DFT-r2SCAN run on orthorhombic ScNiAl4 (Cmcm) finished: shear modulus = 64.7 GPa, Young's modulus = 161 GPa, Poisson ratio = 0.25, density = 3.66 g/cm³, hydrostatic bulk modulus = 106 GPa, universal anisotropy index = 0.54
DFT-r2SCAN run on cubic YAg4Au (F-43m) finished: shear modulus = 28.2 GPa, Young's modulus = 77.4 GPa, Poisson ratio = 0.37, density = 10.3 g/cm³, hydrostatic bulk modulus = 102 GPa, universal anisotropy index = 0.00
DFT-r2SCAN run on hexagonal Y3MnGaS7 (P63) finished: shear modulus = 37.9 GPa, Young's modulus = 94.4 GPa, Poisson ratio = 0.25, density = 4.09 g/cm³, hydrostatic bulk modulus = 62.2 GPa, universal anisotropy index = 0.08
DFT-r2SCAN run on trigonal PbPt2O6 (P-31m) finished: shear modulus = 62 GPa, Young's modulus = 158 GPa
DFT-r2SCAN run on rhombohedral V2RhC (R-3m) finished: shear modulus = 113 GPa, Young's modulus = 296 GPa, Poisson ratio = 0.31, density = 7.90 g/cm³, hydrostatic bulk modulus = 256 GPa, universal anisotropy index = 1.3
DFT-r2SCAN run on monoclinic SrAl2O4 finished: shear modulus = 48.9 GPa, Young's modulus = 123 GPa, Poisson ratio = 0.26, density = 3.56 g/cm³, hydrostatic bulk modulus = 85.2 GPa, universal anisotropy index = 0.20
r2SCAN+rVV10 run on P (P-3m1) finished: shear modulus = 29.3 GPa, Young's modulus = 68.3 GPa, Poisson ratio = 0.16, density = 2.38 g/cm³, hydrostatic bulk modulus = 17.3 GPa, universal anisotropy index = 11; vs measured: P (black, Cmce): bulk modulus 30.4 GPa (298 K, isothermal); P (cubic P4, I-43m): density 1820 kg/m³, or 1.82 g/cm³ (298 K); P (plastic crystal phase): shear modulus 1.8 GPa; P (white, I-43m): Young's modulus 4.61 GPa, Poisson's ratio 0.335
DFT-r2SCAN run on trigonal Pt3Cu2Ag (P-3m1) finished: shear modulus = 71.3 GPa, Young's modulus = 192 GPa, Poisson ratio = 0.34, density = 15.7 g/cm³, hydrostatic bulk modulus = 203 GPa, universal anisotropy index = 1.1
DFT-r2SCAN run on orthorhombic CrMn3N (Pmn21) finished: shear modulus = 73.1 GPa, Young's modulus = 173 GPa, Poisson ratio = 0.18, density = 6.18 g/cm³, hydrostatic bulk modulus = 90.4 GPa, universal anisotropy index = 0.14
DFT-r2SCAN run on hexagonal HfNi2Zn3 (P6/mmm) finished: shear modulus = 71.4 GPa, Young's modulus = 185 GPa, Poisson ratio = 0.30, density = 9.86 g/cm³, hydrostatic bulk modulus = 154 GPa, universal anisotropy index = 0.05
DFT-r2SCAN run on CaPtCu4 (P-6m2) finished: shear modulus = 49.2 GPa, Young's modulus = 130 GPa, Poisson ratio = 0.32, density = 8.82 g/cm³, hydrostatic bulk modulus = 119 GPa, universal anisotropy index = 0.12
r2SCAN+U run on LiCrSi2O6 pyroxene (C2/c) finished: shear modulus = 78.7 GPa, Young's modulus = 198 GPa, Poisson ratio = 0.26, density = 3.43 g/cm³, hydrostatic bulk modulus = 134 GPa, universal anisotropy index = 0.57
DFT-r2SCAN run on tetragonal Fe4Al3B2 (P4/mmm) finished: shear modulus = 141 GPa, Young's modulus = 338 GPa, Poisson ratio = 0.20, density = 5.98 g/cm³, hydrostatic bulk modulus = 188 GPa, universal anisotropy index = 0.01
DFT-r2SCAN run on monoclinic Sr2In2Al (C2/m) finished: shear modulus = 24.3 GPa, Young's modulus = 59.9 GPa, Poisson ratio = 0.23, density = 4.65 g/cm³, hydrostatic bulk modulus = 36.9 GPa, universal anisotropy index = 0.34
DFT-r2SCAN run on PrPd2As2 (I4/mmm) finished: shear modulus = 40.4 GPa, Young's modulus = 108 GPa, Poisson ratio = 0.34, density = 8.68 g/cm³, hydrostatic bulk modulus = 114 GPa, universal anisotropy index = 0.45
r2SCAN+rVV10 run on MnZrTe3 (P21/m) finished: shear modulus = 28.3 GPa, Young's modulus = 72.9 GPa, Poisson ratio = 0.29, density = 6.58 g/cm³, hydrostatic bulk modulus = 53.5 GPa, universal anisotropy index = 1.3
DFT-r2SCAN run on tetragonal La2RhIrGa (P4/nmm) finished: shear modulus = 32.3 GPa, Young's modulus = 85.3 GPa, Poisson ratio = 0.32, density = 8.80 g/cm³, hydrostatic bulk modulus = 79.3 GPa, universal anisotropy index = 0.36
DFT-r2SCAN run on tetragonal MnBe3 (P4/mmm) finished: shear modulus = 120 GPa, Young's modulus = 272 GPa
DFT-r2SCAN run on GdRu2Al10 (Cmcm) finished: shear modulus = 78.0 GPa, Young's modulus = 193 GPa, Poisson ratio = 0.24, density = 4.98 g/cm³, hydrostatic bulk modulus = 123 GPa, universal anisotropy index = 0.16
r2SCAN+rVV10 run on InGeSe (R-3m) finished: shear modulus = 20 GPa, Young's modulus = 51 GPa
DFT-r2SCAN run on hexagonal TaRu7 (P-6m2) finished: shear modulus = 162 GPa, Young's modulus = 415 GPa, Poisson ratio = 0.28, density = 13.2 g/cm³, hydrostatic bulk modulus = 313 GPa, universal anisotropy index = 0.05
DFT-r2SCAN run on zircon-type YAsO4 finished: shear modulus = 59.7 GPa, Young's modulus = 157 GPa, Poisson ratio = 0.31, density = 4.81 g/cm³, hydrostatic bulk modulus = 137 GPa, universal anisotropy index = 2.2; vs measured: density 4.866 g/cm³ (chernovite, single crystal, calculated from X-ray cell), bulk modulus 142 GPa (zircon, powder, 300 K, high-pressure XRD)
DFT-r2SCAN run on orthorhombic Tl2SeO4 (P212121) finished: shear modulus = 9.5 GPa, Young's modulus = 25.3 GPa, Poisson ratio = 0.33, density = 6.90 g/cm³, hydrostatic bulk modulus = 25.3 GPa, universal anisotropy index = 0.09; vs measured: Tl2SeO4 (Pnma): density 6.875 g/cm³
DFT-r2SCAN run on double perovskite Sr2YOsO6 finished: shear modulus = 73 GPa, Young's modulus = 189 GPa
r2SCAN+rVV10 run on triclinic C32H20Cu2Mo4N4O17 (P-1) finished: shear modulus = 8.1 GPa, Young's modulus = 21.5 GPa, Poisson ratio = 0.33, density = 2.48 g/cm³, hydrostatic bulk modulus = 18.5 GPa, universal anisotropy index = 6.0
r2SCAN+rVV10 run on tetragonal In2S3 (I41md) finished: shear modulus = 11.8 GPa, Young's modulus = 29.9 GPa, Poisson ratio = 0.27, density = 3.63 g/cm³, hydrostatic bulk modulus = 21.3 GPa, universal anisotropy index = 1.8; vs measured: In2S3 (I41/amd): bulk modulus 57 GPa (powder, 300 K, synchrotron X-ray diffraction in a diamond anvil cell); In2S3 (β, I41/amd): density 4.61 g/cm³
DFT-r2SCAN run on orthorhombic Pt2Al (Pmma) finished: shear modulus = 94.6 GPa, Young's modulus = 249 GPa, Poisson ratio = 0.32, density = 15.8 g/cm³, hydrostatic bulk modulus = 228 GPa, universal anisotropy index = 0.30
DFT-r2SCAN run on Sc2NiAs2 (P63mc) finished: shear modulus = 64.2 GPa, Young's modulus = 161 GPa, Poisson ratio = 0.26, density = 5.66 g/cm³, hydrostatic bulk modulus = 109 GPa, universal anisotropy index = 0.10
DFT-r2SCAN run on trigonal Ca3Ag2Zn2P4 (P-3m1) finished: shear modulus = 40.8 GPa, Young's modulus = 103 GPa, Poisson ratio = 0.26, density = 4.40 g/cm³, hydrostatic bulk modulus = 67.9 GPa, universal anisotropy index = 0.19
DFT-r2SCAN run on orthorhombic Ca2RhIr4B4 (Fmmm) finished: shear modulus = 104 GPa, Young's modulus = 264 GPa, Poisson ratio = 0.27, density = 10.9 g/cm³, hydrostatic bulk modulus = 185 GPa, universal anisotropy index = 0.33
DFT-r2SCAN run on cubic ZrCuAgZn (F-43m) finished: shear modulus = 49.7 GPa, Young's modulus = 132 GPa, Poisson ratio = 0.33, density = 8.55 g/cm³, hydrostatic bulk modulus = 127 GPa, universal anisotropy index = 1.4
DFT-r2SCAN run on Sc3AlO (Cmmm) finished: shear modulus = 68.2 GPa, Young's modulus = 167 GPa, Poisson ratio = 0.22, density = 3.48 g/cm³, hydrostatic bulk modulus = 100 GPa, universal anisotropy index = 0.22